Task: estimate the rev-vdW-DF2 result for monoclinic HgNO3 in P21.
Answer: net magnetic moment μ 0.0 μ_B/atom

Q: What does r²SCAN+rVV10 give for Y2FeS4 in Fd-3m?
A: The net magnetic moment μ is 0.0 μ_B/atom.

Q: What does r²SCAN with HSE06 band edges give for a B-for-C substitution in hexagonal ScAl3C3 in P63/mmc (site 4f at 1/3 2/3 0.09)?
A: The (0/-) CTL above the VBM is 0.04 eV and the (0/-) CTL below the CBM is 0.71 eV.

Task: estimate the DFT (r2SCAN) result for hexagonal NaO in P63/mmc.
Answer: ε_s 6

Task: estimate the DFT (r2SCAN) result for orthorhombic AgAu3Zn8 in Fmmm.
Answer: N(E_F) 0.31 per eV per atom

Task: estimate the hybrid DFT (HSE06) result for orthorhombic LiScHfS4 in Imma.
Answer: computed E_gap 2.1 eV

Task: estimate the DFT (r2SCAN) result for trigonal Cd2Ru(CN)6 in P-31m.
Answer: number of 2p electrons per nitrogen atom in filled states 3.9 and centre of gravity of the occupied N 2p states with respect to the top of the valence band -3.52 eV

Q: What does GW (G0W0 from PBEsol) give for hexagonal MoP (+3.6% shear strain between [11-20] and [0001])?
A: The computed E_gap is 0.0 eV.
Experimentally, unstrained MoP (P-6m2) has a band gap of 0 eV (a metal, no gap).